| Formula | Space group | Case | Theory | Remark | Result | experimental value |
|---|---|---|---|---|---|---|
| P42/mnm MgF2(101) on P63/mmc BaNiO3(10-10) | - | - | r²SCAN+rVV10 with HSE06 band edges | - | valence band discontinuity ΔE_v (positive if higher in MgF2) -3.28 eV; conduction band discontinuity ΔE_c (positive if higher in MgF2) 3.16 eV | - |
| La2Th2O7 | P-4m2 | - | HSE06 | - | computed band gap 4.21 eV | - |
| K3As | P63/mmc | (0001) surface, ending in K over KAs, from the bulk band edges | HSE06 | - | surface EA 1.64 eV | - |
| rock-salt EuSe | - | - | rev-vdW-DF2 | - | V/N 27.6 A^3/atom | volume 29.66 Å³/atom (diffraction) |
| Fr3NaLi2B2O6 | P-1 | - | r2SCAN | - | E above hull 0.0 meV atom⁻¹; ρ_calc 5.52 g cm⁻³; DFT+SOC formation energy -2.168 eV/atom | - |
| SiB20P20 | I-4m2 | - | r2SCAN | - | ρ_calc 2.96 g cm⁻³; energy relative to competing phases 13 meV atom⁻¹; cohesive energy E_c 5.25 eV/atom | - |
| Mg5Pt4Ge | P4/mmm | - | r2SCAN | - | g(E_F) 0.30 per eV per atom | - |
| In7GaSe4S4 | P3m1 | +1.5% uniaxial strain along [0001] | rev-vdW-DF2 | - | V/N 28.0 A^3/atom | - |
| Bi2Ba5AsO | Cmc21 | - | r²SCAN+rVV10 | - | absolute value of the nuclear quadrupole coupling constant of oxygen 0.788 MHz; highest O NQR frequency 0.235 MHz | - |
| NbPt3 | P4/mmm | on the lattice of MoPt3 | LDA | - | N(E) within ~0.2 eV of E_F 0.709 states/eV per atom; mean Fermi speed 6.176 10⁵ m/s | - |
| ZnRuFeTa | F-43m | - | r2SCAN | - | heat of formation -0.14 eV/atom | - |
| orthorhombic TiLa2O5 | - | oxygen vacancy, 4c (0.26, 0.25, 0.38) | r²SCAN with HSE06 band edges | further charges may be stable | (+/2+) CTL above the VBM 4.04 eV; (+/2+) CTL below the CBM 1.08 eV; (0/+) CTL above the VBM 4.04 eV; (0/+) CTL below the CBM 1.08 eV | - |